Compound  Symmetry  Case  Theory  Remark  Result
C19H13N  #15  -  r2SCAN+rVV10  -  mean electron mass 3.70 electron masses
KMgZnCl5  #15  -  r2SCAN+rVV10 shifted to the HSE06 gap  -  onset of direct absorption at 1 per μm 6.10 eV; calculated onset above band gap 0.05 eV; onset of direct absorption at 10 per μm 6.70 eV; direct absorption at 589 nm 0.00 per μm; efficiency of an ideal solar cell 0.5 μm thick by direct absorption 0.0 %
ZrPt4Pd  #63  (010) facet, 5.9 Å thick layer  PBEsol  -  surface energy 2.47 J/m²
CaZnZrF8  #82  ion: Mn2+, site: Ca  a hybrid's calculation of manganese's light (HSE06 ΔSCF on r2SCAN+U's structure, scaled to measurement)  -  energy of Mn²⁺'s emission 2.56 eV
MgPtAuZn  #216  -  r2SCAN  -  colour CIELAB (L*) 82; colour CIELAB (a*) 11; colour CIELAB (b*) 0.00; colour CIELAB (C*) 11
CaMn6SiO12  #142  -  r2SCAN+U shifted to the HSE06 gap  -  calculated onset above band gap 0.20 eV; onset of direct absorption at 10 per μm 3.23 eV; direct absorption at 589 nm 0.00 per μm; efficiency of an ideal solar cell 0.5 μm thick by direct absorption 13.6 %
La2Cu3InSn4  #115  -  r2SCAN  -  density 7.66 g/cm³
zinc-blende CdSe  F-43m  -  HSE06+D3  -  net moment 0.00 μB per atom
Sr3V2O8 (0001) on tetragonal BaTiO3 (100)  -  -  r2SCAN+rVV10  -  work of separation 1.20 J/m²; shortest distance across 1.98 Å; interface dipole -2.58 eV
Sc2Se  #62  -  r2SCAN  -  mean Bader basin volume (Sc) 16.2 Å³; mean Bader basin volume (Se) 28.6 Å³
a-B16Co73Hf6Si5  -  -  r2SCAN  a learned potential made the glass  harmonic heat capacity (500 K) 0.415 J/(g K); harmonic heat capacity (600 K) 0.422 J/(g K)
AuScS2  #15  -  r2SCAN  -  electron mass (at 15° from [101]) 0.30 m_e; electron mass (along b) 0.70 m_e; electron mass (at 26° from c) 0.79 m_e
FePb2  #136  -  PBEsol+DMFT  not the ground state  largest lasting moment of a d shell in the paramagnet 1.687 μB; largest instantaneous moment of a d shell 2.262 μB; mass enhancement of the quasiparticles 3.710
CaIr2Sb2  P4/nmm  -  r2SCAN  -  states at the Fermi level 0.40 per eV per atom
C6H2Cl4  #14  -  r2SCAN with spin–orbit coupling  -  r2SCAN gap with the coupling 3.70 eV
LaY2Cu  #123  -  PBEsol  without LO-TO splitting  top optical phonon 133 cm⁻¹